First-principles data

Co<sub>6</sub>Ge<sub>3</sub>Si<sub>3</sub>Ti in P3m1 by r2SCAN -> N(E) within ~0.4 eV of E<sub>F</sub> 0.666 states/eV per atom, degree of spin polarisation around E<sub>F</sub> -16.32 %, maximum local spin moment 1.001 Bohr magnetons
Al3GaN2As2 in Fmm2 by WC -> N(E) within ~0.4 eV of E<sub>F</sub> 0.160 states/eV per atom
rock-salt ZrC in Fm-3m by PBE -> N(E) within ~0.4 eV of E<sub>F</sub> 0.166 states/eV per atom
cubic CTi by PBEsol -> N(E) within ~0.4 eV of E<sub>F</sub> 0.160 states/eV per atom, VRH shear modulus G 190.3 GPa, polycrystalline Young's modulus (Hill) 461.2 GPa, elastic stiffness c11 551.7 GPa, elastic stiffness c12 124.0 GPa, elastic stiffness c44 176.1 GPa; vs measured: shear modulus 193 GPa (298 K), Young's modulus 450 GPa (refractory fibre), C11 500 GPa (cubic, single crystal, 298 K), C12 113 GPa (NaCl structure), C44 175 GPa
V3As2Se3 in P31m by PBEsol -> N(E) within ~0.4 eV of E<sub>F</sub> 0.782 states/eV per atom, degree of spin polarisation around E<sub>F</sub> 36.30 %, maximum local spin moment 0.951 Bohr magnetons
Ge<sub>3</sub>Sn in P-4m2, substitutional Al on the Ge site (Al<sub>Ge</sub>) (next to 4 Ge), 16.7% Al substitution by LAK -> N(E) within ~0.4 eV of E<sub>F</sub> 0.331 states/eV per atom
rock-salt CNb in Fm-3m by PBE (remark: doubtful) -> N(E) within ~0.4 eV of E<sub>F</sub> 0.359 states/eV per atom
CNNb<sub>2</sub> in Pmmn, neutral C antisite on the N site (C<sub>N</sub>), 32-atom host supercell by PBEsol -> N(E) within ~0.4 eV of E<sub>F</sub> 0.391 states/eV per atom
CuI<sub>4</sub>In in P3m1 by PBE+D3(BJ) -> N(E) within ~0.4 eV of E<sub>F</sub> 0.784 states/eV per atom
B<sub>6</sub>HfZr<sub>2</sub> in R-3m by PBEsol -> N(E) within ~0.4 eV of E<sub>F</sub> 0.091 states/eV per atom, VRH shear modulus G 244.9 GPa, polycrystalline Young's modulus (Hill) 556.8 GPa, highest zone-center phonon frequency of the computed cell 796.2 1/cm, formation energy referenced to the P6/mmm phases of HfB<sub>2</sub> and ZrB<sub>2</sub> 0.582 meV atom⁻¹, Poisson's ratio ν<sub>H</sub> in the Hill approximation 0.137
CN<sub>2</sub>Nb<sub>2</sub>Ta in P-6m2, neutral Nb-site vacancy (V<sub>Nb</sub>), +1.5% biaxial epitaxial strain on (0001) (ordered-phase indexing), 24-atom simulation cell by optB88-vdW -> N(E) within ~0.4 eV of E<sub>F</sub> 0.332 states/eV per atom
face-centered cubic Ti by PBE -> N(E) within ~0.4 eV of E<sub>F</sub> 1.700 states/eV per atom, free-carrier plasma energy averaged over all directions 5.779 eV, ρ<sub>0λ</sub> averaged over transport directions 5.479 10⁻¹⁶ Ω m²; vs measured: Ti (P63/mmc): plasma energy 2.52 eV (Drude fit by eye to infrared optical constants)